rev-vdW-DF2 predicts that wurtzite cadmium(II) telluride (No. 186) (external pressure of 4.5 GPa) has a calculated smallest direct gap of 0.802 eV. Experimentally, CdTe (P63mc) has a band gap of 1.47 eV (film, UV-Vis absorption). GLLB-SC predicts that Ca2ZnN2 (No. 139) (biaxially strained by +1.6% in the (001) plane) has a calculated smallest direct gap of 2.551 eV. Experimentally, unstrained Ca2ZnN2 (crystalline Ca2ZnN2, I4/mmm) has a smallest direct gap of 1.9 eV (powder). HSE06@PBE predicts that CuAu-ordered Ga0.5Al0.5As (No. 115) (ε = -3.6% along [001], all other strain components zero) has a calculated smallest direct gap of 1.829 eV. GGA-PBE predicts that Sr2ZrHfO6 (No. 25) (lattice fixed to that of Sr2ZrTiO6) has a calculated smallest direct gap of 4.042 eV.